First-principles data

rhombohedral lanthanum tungsten oxide (La6WO12) (R-3), V_La defect, defect formation energy minimized over growth conditions | r2SCAN with HSE06 band edges | formation energy with Fermi level in mid gap: 2.59 eV
tetragonal lithium zinc tin telluride (Li2ZnSnTe4) (I-4) | r2SCAN+rVV10 | energy of formation: -0.65 eV/atom
cubic MgScIrRh intermetallic (F-43m) | PET-OMAD-S (machine-learned potential) | energy of formation: -0.71 eV/atom
rhombohedral sodium protactinium plutonium selenide (Na3PaPu3Se8) (R-3m) | HSE06 | theoretical least direct gap: 1.73 eV
orthorhombic niobium oxytrifluoride (Cmcm), electrons | r2SCAN + spin-orbit coupling | Seebeck coefficient at 600 K (doping 1e+18 per cm³): -641 μV/K | Seebeck coefficient at 600 K (doping 1e+19 per cm³): -442 μV/K | Seebeck coefficient at 600 K (doping 1e+20 per cm³): -245 μV/K | Seebeck coefficient at 600 K (doping 1e+21 per cm³): -66 μV/K
CaCu5-type Ir5Th | r2SCAN | electrons per atom (filled shells, Th 6d): 2.7 | band centre from the Fermi level (filled shells, Th 6d): -3.18 eV | electrons per atom (filled shells, Th 5f): 0.6 | band centre from the Fermi level (filled shells, Th 5f): -1.82 eV | electrons per atom (filled shells, Ir 5d): 7.9 | band centre from the Fermi level (filled shells, Ir 5d): -3.10 eV
monoclinic strontium zinc silicide (Sr3Zn4Si2) (C2/m) | SevenNet-0 (machine-learned potential) | bulk modulus: 39 GPa
MgZn2O3 (Immm) | HSE06 | theoretical band gap: 3.55 eV; vs experiment: MgZn2O3 (alloy, P63mc): band gap = 3.99 eV (film, optical transmission)
trigonal BNGS (P321) | r2SCAN (remark: without LO-TO splitting) | top optical phonon: 998 cm-1
rhombohedral cesium thallium indium fluoride (Cs2TlIn3F12) (R-3m) | r2SCAN | mean Bader charge (Cs): 0.95 e | mean Bader charge (Tl): 0.90 e | mean Bader charge (In): 2.20 e | mean Bader charge (F): -0.78 e
orthorhombic strontium gold phosphide (SrAuP) (Immm), (100) face, thickness t = 4.3 Å | r2SCAN+SOC (remark: doubtful: it includes the strain energy of another functional's geometry) | surface energy: 0.87 J/m2
trigonal Co4NiCu5 intermetallic (P3m1) | PBEsol+DMFT | largest lasting moment of a d shell in the paramagnet: 0.963 μB | largest instantaneous moment of a d shell: 1.648 μB | mass enhancement of the quasiparticles: 2.360
tetragonal V5B2As (I4/mcm) | r2SCAN | reflectance (450 nm): 51 % | reflectance (550 nm): 52 % | reflectance (633 nm): 56 % | reflectance (650 nm): 56 %
amorphous Se-Te-Si-As (25.9 at.% Te, 19 at.% Si and 7 at.% As, balance Se) | a learned potential | density: 4.012 g/cm³ | number density: 29.602 atoms/nm³ | mean coordination: 2.474
orthorhombic iron tantalum selenide (FeTaSe3) (Cmc2_1) | HSE06 | theoretical least direct gap: 0.34 eV
triclinic BaAl intermetallic (P-1) | SevenNet-0 (machine-learned potential) | bulk modulus: 23 GPa